Crystal	Space group	Case	measured	Functional	Result
InAlN2	Cm	-	-	PBE+D3(BJ)	m_e* 0.17 m0
Co1 Ge1 Th1	#129	-	-	DFT-r2SCAN	net magnetization 0.42 μ_B/atom
Na1 O2 Ru1	#12	-	Na1 O2 Ru1 (R-3m): volume = 10.84 Å³/atom (diffraction)	DFT-r2SCAN	V/N 10.8 Å³ per atom
AlN	P-6m2	-	-	optB88-vdW	wavenumber of the lowest-lying optical phonon at the Brillouin zone centre (negative if imaginary) -212.7 cm⁻¹
In2 Mg3	#166	-	-	DFT-PBEsol	wavenumber of the lowest-lying optical phonon at the Brillouin zone centre (negative if imaginary) 75.26 cm⁻¹
Sb5 Te4	#12	-	-	DFT-r2SCAN	E_form -0.08 eV per atom
millerite (NiS)	R3m	neutral Ni interstitial, 30-atom cell	-	DFT-PBEsol	displacement d_max of the most displaced host atom 0.394 Å
Fe1 H5 La1	#71	-	-	DFT-PBE	E_form -0.32 eV per atom